Simulation summary

crystal & space group & case & theory & computed bandgap [eV] & lab value \\
\hline
Eu3In2P4 & Pnnm & - & HSE & 0.3 & band gap 0.5 eV (approximate, from Eg/2kT fit over 130-300 K, resistivity vs temperature) \\
CdMnH2F8 & C2/m & - & HSE & 5.0 & - \\
IrSbS & Pca21 & - & HSE & 1.8 & - \\
Ag2MnSbS4 & Pmn21 & - & HSE & 0.0 & - \\
In2AlGaTe4 & Cm & - & HSE & 0.9 & - \\
Sr6Pt(CN2)2N3 & P21212 & - & HSE & 1.1 & - \\
Tl2Bi2SnO6 & P-3 & - & HSE & 2.3 & - \\
V6CoNi & Pm-3 & - & r²SCAN & 0.0 & - \\
ScAsO4 & P21/c & - & HSE & 3.8 & - \\
CoPt3Cu3 & R3m & (11-20) face, 5.3 Å thick layer & LDA & 0.0 & - \\
MgZnO2 & Pm & - & r²SCAN & 2.5 & MgZnO2 (alloy, P63mc): band gap 4.5 eV (film) \\
ZrMoN2 & P4/mmm & - & AM05 & 0.0 & - \\
RhPt9Al2 & P4/mmm & - & r²SCAN & 0.0 & - \\
Ba3Pd2Zn4 & C2/m & - & r²SCAN & 0.0 & - \\
CaFe2O4-type BaLa2O4 & - & - & G0W0 with spin-orbit coupling & 5.0 & - \\
Pt3Al & Pm-3m & -1% biaxial strain in the (111) plane & HSE & 0.0 & - \\
LaIrGe & - & film, in (001) orientation,, ~10 Å thick, indexed on the ordered crystal's axes, outermost La replaced by Sc & HSE & 0.0 & - \\
AgAl4 & R-3m & - & r²SCAN & 0.0 & - \\
Na2Pb3US6 & C2/m & - & HSE & 2.4 & - \\
Ca5B3O9F & Cm & - & HSE & 6.0 & - \\
Sr6RhSb2 & - & film, in (10-10) orientation,, ~8 Å thick, indexed on the ordered crystal's axes, outermost Sr replaced by Na & PBEsol+D3(BJ)-ATM & 0.0 & - \\
Li4Lu2O5 & Cmmm & - & HSE & 4.4 & - \\
Al2TeO6 & P-31m & ε_biax = +3% in the (11-20) plane & HSE03 & 3.0 & - \\
ScPd12B6 & Cmc21 & - & r²SCAN & 0.0 & - \\